DFT results

Task: estimate the r2SCAN+SOC result for Rb2CrO3 in #15.
Answer: spin magnetisation 0.23 T

Q: What does r2SCAN+SOC give for Ti2MnPt3 in #123?
A: The spin magnetisation is 0.17 T.

Task: estimate the r2SCAN+SOC result for Co2CrGa in #123.
Answer: spin magnetisation 0.86 T
In experiments on Co2CrGa (Fm-3m), the saturation moment per atom is 0.7525 μB.

Q: What does r2SCAN+SOC give for FeCoPt in Imm2?
A: The spin magnetisation is 1.61 T.